For Ge, the first ionisation energy is 7.90 eV.

The first ionisation energy of In is 5.79 eV.

The measured first ionisation energy of Ti is 6.83 eV.

Tables give the first ionisation energy of Ce as 5.54 eV.